{"compound": "monoclinic CrMg2Nb2O8", "space_group": "C2/c", "method": "HSE06", "highest Cr on-site moment magnitude within atom-centered spheres [μ_B]": 3.06}
{"compound": "tetragonal BaF4Mn", "space_group": "I4/mcm", "measured": "BaF4Mn (phase not stated): ordered moment 4.8 μB (for Mn, 4.7 K)", "method": "HSE06", "highest Mn on-site moment magnitude within atom-centered spheres [μ_B]": 4.19}
{"compound": "SrCa2Rh3O8", "space_group": "R3m", "method": "HSE06", "highest Rh on-site moment magnitude within atom-centered spheres [μ_B]": 0.19}
{"compound": "monoclinic CoGeLi2O4", "space_group": "Pc", "method": "HSE06", "highest Co on-site moment magnitude within atom-centered spheres [μ_B]": 2.51}
{"compound": "orthorhombic AgCrF8Li2", "space_group": "Cmmm", "method": "HSE06", "highest Cr on-site moment magnitude within atom-centered spheres [μ_B]": 1.62, "highest Ag on-site moment magnitude within atom-centered spheres [μ_B]": 0.59, "highest F on-site moment magnitude within atom-centered spheres [μ_B]": 0.11}
{"compound": "monoclinic Ag3BiF8", "space_group": "P2", "method": "HSE06", "highest Ag on-site moment magnitude within atom-centered spheres [μ_B]": 0.57, "highest F on-site moment magnitude within atom-centered spheres [μ_B]": 0.20}
{"compound": "orthorhombic CaF8Na2Tl", "space_group": "Pmmm", "method": "HSE06", "highest F on-site moment magnitude within atom-centered spheres [μ_B]": 0.26}
{"compound": "FrGdMo2O8", "space_group": "P-3m1", "method": "HSE06", "highest Gd on-site moment magnitude within atom-centered spheres [μ_B]": 6.87}
{"compound": "FrPtTeO6", "space_group": "P312", "method": "HSE06", "highest Pt on-site moment magnitude within atom-centered spheres [μ_B]": 0.33, "highest O on-site moment magnitude within atom-centered spheres [μ_B]": 0.21}
{"compound": "triclinic BaCuO8Se2", "space_group": "P-1", "method": "HSE06", "highest Cu on-site moment magnitude within atom-centered spheres [μ_B]": 0.80}
{"compound": "Cu3B7O13I", "space_group": "F-43c", "method": "HSE06", "highest Cu on-site moment magnitude within atom-centered spheres [μ_B]": 0.80}
{"compound": "trigonal NaNiO8S2", "space_group": "P-3", "method": "HSE06", "highest Ni on-site moment magnitude within atom-centered spheres [μ_B]": 1.20}
{"compound": "MnSb2O6", "space_group": "P321", "measured": "ordered moment 4.6 μB (trigonal chiral P321, for Mn, 2.6 K, neutron powder diffraction)", "method": "HSE06", "highest Mn on-site moment magnitude within atom-centered spheres [μ_B]": 4.24}
{"compound": "Tl2WOCl5", "space_group": "I4mm", "method": "HSE06", "highest W on-site moment magnitude within atom-centered spheres [μ_B]": 0.31}
{"compound": "CaGe2VO7", "space_group": "C2", "method": "HSE06", "highest V on-site moment magnitude within atom-centered spheres [μ_B]": 0.80}
{"compound": "Na2CuAlF7", "space_group": "Imma", "method": "HSE06", "highest Cu on-site moment magnitude within atom-centered spheres [μ_B]": 0.83}
{"compound": "triclinic Co2O24P6SbTi3", "space_group": "P1", "method": "HSE06", "highest Co on-site moment magnitude within atom-centered spheres [μ_B]": 2.69, "highest Ti on-site moment magnitude within atom-centered spheres [μ_B]": 0.70}
{"compound": "rhombohedral Ag3F8Na3Ni", "space_group": "R-3m", "method": "HSE06", "highest Ni on-site moment magnitude within atom-centered spheres [μ_B]": 1.75}
{"compound": "monoclinic Eu2FeO6Sb", "space_group": "C2/m", "method": "HSE06", "highest Eu on-site moment magnitude within atom-centered spheres [μ_B]": 6.41, "highest Fe on-site moment magnitude within atom-centered spheres [μ_B]": 3.57}
{"compound": "monoclinic Ac2CrO6Sc", "space_group": "P21/c", "method": "HSE06", "highest Cr on-site moment magnitude within atom-centered spheres [μ_B]": 2.43}
{"compound": "trigonal BaF6RbV", "space_group": "P3m1", "method": "HSE06", "highest V on-site moment magnitude within atom-centered spheres [μ_B]": 1.54}
{"compound": "monoclinic Br2ILa2", "space_group": "C2/m", "method": "HSE06", "highest La on-site moment magnitude within atom-centered spheres [μ_B]": 0.11}
{"compound": "rhombohedral Ca3Na3O8Os", "space_group": "R-3m", "method": "HSE06", "highest Os on-site moment magnitude within atom-centered spheres [μ_B]": 0.45}
{"compound": "monoclinic FeO15Sr5Ti4", "space_group": "C2/m", "method": "HSE06", "highest Fe on-site moment magnitude within atom-centered spheres [μ_B]": 3.30}